In the laboratory, Pr (α, hexagonal, P63/mmc, 4 atoms per cell, 298 K) shows a unit cell volume of 138.2 Å³.
In the laboratory, Ti3Zn2O8 (ordered spinel, P4332, 52 atoms per cell, X-ray diffraction) shows a unit cell volume of 591.6 Å³.
In the laboratory, Ga7Cs (R-3m, hexagonal axes, Z = 6) shows a unit cell volume of 1102 Å³.
According to lab measurements, Pt2Si (tetragonal, I4/mmm, Z = 2) has a unit cell volume of 91.42 Å³.
In the laboratory, NaNO2 (Imm2, 8 atoms per cell, 30 K, diffraction) shows a unit cell volume of 104 Å³.
According to lab measurements, Sc2TiIr5B2 (Ti3Co5B2 type, P4/mbm, 20 atoms per cell, 298 K) has a unit cell volume of 270.1 Å³.
According to lab measurements, Ti2SnC (211 MAX phase, hexagonal, P63/mmc, 8 atoms per cell, powder, 300 K, synchrotron XRD) has a unit cell volume of 118.7 Å³.
In the laboratory, BaTiO3 (tetragonal perovskite, P4mm, 5 atoms per cell, 300 K, powder XRD) shows a unit cell volume of 64.4 Å³.
According to lab measurements, HoOs2Si2 (I4/mmm, Z = 2) has a unit cell volume of 164.5 Å³.
According to lab measurements, Ti2N (P42/mnm, 6 atoms per cell, database) has a unit cell volume of 74.19 Å³.
According to lab measurements, CeVO4 (zircon, I41/amd, Z = 4) has a unit cell volume of 353.5 Å³.
In the laboratory, SiO2 (quartz, P3121, Z = 3) shows a unit cell volume of 112.6 Å³.